Simulation summary

MgZrNi2 (Fm-3m) / r2SCAN / shear modulus of elasticity 56.5 GPa / Young's modulus E 148 GPa / Poisson ratio (ν) 0.31 / density ρ 6.46 g/cm³ / incompressibility K 128 GPa / universal anisotropy index A^U 0.24
tetragonal ZrSiBi (P4/nmm) / r2SCAN+rVV10 / magnetic moment 0.00 Bohr magnetons per atom
orthorhombic IrAsTe (Pca2$_1$) / r2SCAN / ΔE$_f$ -0.52 eV per atom
rhombohedral PtRh$_3$La$_2$ (R$\bar{3}$m) / r2SCAN / unscreened Drude plasma energy 3.47 eV / lowest plasmon energy ħω_pl 10.60 eV / Q$_{LSP}$ (−ε′/ε″) at 633 nm 0.32 / solar absorptance α$_s$ (opaque) 39 % / luminous transmittance of a 10 nm thick film 21 % / hyperbolic window width 0.00 eV
trigonal Mg$_2$CaAs$_2$ (P$\bar{3}$m1), substitutional La impurity at the Ca site (La$_{\mathrm{Ca}}$) / r2SCAN with HSE06 band edges / charge-state transition level (+/0) referenced to the VBM 1.88 eV / charge-state transition level (+/0) under the CBM 0.03 eV
Sr3Hf2S7 (I4/mmm) / PBEsol / hole effective mass (harmonic mean over directions) 0.691 m₀
monoclinic Ge$_4$Bi$_3$SbS$_4$Te$_6$ (Cm) / rev-vdW-DF2 / ΔE$_f$ -0.18 eV per atom
CaZnSi2N4 (I-4), at 300 K / r2SCAN / 3rd-order/2nd-order force ratio in percent for thermal displacements with classical statistics 12 / 100 × τ$_{4ph}$⁻¹/τ$_{total}$⁻¹ for heat-carrying modes 6 / coherence contribution to lattice thermal conductivity in percent 3
monoclinic InK$_2$Rb$_3$Br$_6$ (C2/m) / r2SCAN+rVV10 / indium 5p occupation number per atom 0.8 / bromine 4p occupation number per atom 5.7 / band center ε_4p − E$_{VBM}$ of occupied Br states -1.84 eV
orthorhombic Ac$_3$LaN$_4$ (Cmmm) / r2SCAN / ΔE$_f$ -1.33 eV per atom
trigonal TlCsAsH (P3m1) / r2SCAN+rVV10 / effective mass of electrons 0.30 m₀
CsC2O2 (C2/m), +2.4% uniaxial strain along [010], other dimensions held / r2SCAN / ε$_s$ 6.2
orthorhombic Zn$_2$Cu$_3$La (Cmmm) / r2SCAN / 44 component of the elastic stiffness tensor in Voigt notation 55.4 GPa / 55 component of the elastic stiffness tensor in Voigt notation 41.5 GPa / 66 component of the elastic stiffness tensor in Voigt notation 39.1 GPa
Sc4GeTe4 (C2/m) / r2SCAN+rVV10 / magnetic moment 0.00 Bohr magnetons per atom
GaB3NPAs2 (Cm) / LAK / mean atomic volume 13.1 Å³/atom
trigonal CaKSbCl$_6$ (P312) / r2SCAN+rVV10 / basal-plane hole effective mass 8.6 m₀ / hole effective mass along [001] 3.7 m₀
tetragonal ScLaO$_2$S (P4mm) / r2SCAN / effective mass of electrons 1.00 m₀
Rb2Se2 (P-62m), P on Se's site, site 2e at 0 0 0.3, in the growth that favours it most / r2SCAN+rVV10 with HSE06 band edges / midgap formation energy 2.41 eV
monoclinic magnesium metaphosphate (MgP$_2$O$_6$) (C2/c), substitutional Al impurity at the Mg site (Al$_{\mathrm{Mg}}$), growth environment most conducive to this defect, lattice site 4c (0.25, 0.25, 0) / r2SCAN with HSE06 band edges (remark: further charges may be stable) / charge-state +1 formation energy (E$_F$ at the VB maximum) -3.15 eV
(110)-oriented monoclinic HgAg$_2$SiTe$_2$Se$_2$ surface (C2) / r2SCAN / surface energy per unit area 0.21 J m-2
monoclinic Al$_3$Hf$_2$Ge$_2$ (C2/m) / r2SCAN / magnitude of C$_Q$(Ge) 25.2 MHz / highest Ge NQR frequency 4.19 MHz
Fm-3m YB12(111) on Fddd TiGe2(111) / r2SCAN+rVV10 / minimum interfacial distance 2.00 angstrom
LaCuO2 (P63/mmc) / PBEsol / lowest Γ-point phonon frequency excluding acoustic modes (imaginary reported as negative) 30.31 cm⁻¹ / relative permittivity ε$_r$ (electronic contribution, averaged over directions) 4.957 / directionally averaged long-wavelength refractive index 2.226 / birefringence Δn (n$_e$ − n$_o$) -0.108
triclinic Mn$_2$CuAs$_2$O$_8$ (P$\bar{1}$) / r2SCAN / lowest Γ-point phonon frequency excluding acoustic modes (imaginary reported as negative) 89.38 cm⁻¹
hexagonal ZnNi$_6$Mn (P$\bar{6}$m2), -2.4% axial strain in the [1$\bar{1}$00] direction / r2SCAN / theoretical VBM–CBM gap 0.00 eV
(010)-oriented triclinic C$_7$H$_7$KO$_6$S surface (P$\bar{1}$), terminated by H over O, from the bulk band edges / HSE06 / surface electron affinity 2.78 eV
costibite cobalt sulfoantimonide (Pmn2$_1$), conduction electrons / r2SCAN + spin-orbit coupling (remark: The undoped crystal's own electrons and holes change the coefficient by 10 μV/K or more up to 10²⁰ per cm³ at 300 K, up to 10²⁰ at 600 K and up to 10²¹ at 900 K, and the second set's often at heavier doping and lower temperature too. Those values, of which some even have their sign reversed, hang on the overlap, and on giving electrons and holes the same relaxation time. r2SCAN can close a real gap. HSE06 gives these bands a gap of 0.58 eV) / S at carrier concentration 1e+18 cm⁻³ and T = 300 K 20 μV K⁻¹ / S at carrier concentration 1e+19 cm⁻³ and T = 300 K 7 μV K⁻¹ / S at carrier concentration 1e+20 cm⁻³ and T = 300 K -86 μV K⁻¹ / S at carrier concentration 1e+21 cm⁻³ and T = 300 K -55 μV K⁻¹
MnCo2Ni8 (C2/m) / r2SCAN / ρλ along the worst axis 12.1 ×10⁻¹⁶ Ω m² / transport spin polarisation 79 %
rock-salt CaO (Fm-3m), +1.5% uniaxial strain along [110] / r2SCAN (remark: without LO-TO splitting) / highest phonon wavenumber at q = 0 (without LO–TO splitting) 300 cm⁻¹ [experimental value: unstrained CaO (Fm-3m): highest zone-centre phonon = 311 cm⁻¹]
half-Heusler ZrIrAs (F-43m) / r2SCAN / bandgap pressure coefficient α$_P$ 47.9 meV/GPa / theoretical volume deformation potential of the band gap a$_V$ -8.13 eV / theoretical change in the smallest direct energy gap per unit volumetric strain -8.13 eV / incompressibility K 170 GPa
tetragonal RhRu$_2$Fe (I$\bar{4}$m2) / PBEsol (remark: not the ground state) / mean atomic volume 12.8 Å³/atom
tetragonal Ag$_2$VTa$_5$ (P$\bar{4}$m2) / MACE-MPA-0 (machine-learned potential) / ΔE$_f$ 0.27 eV per atom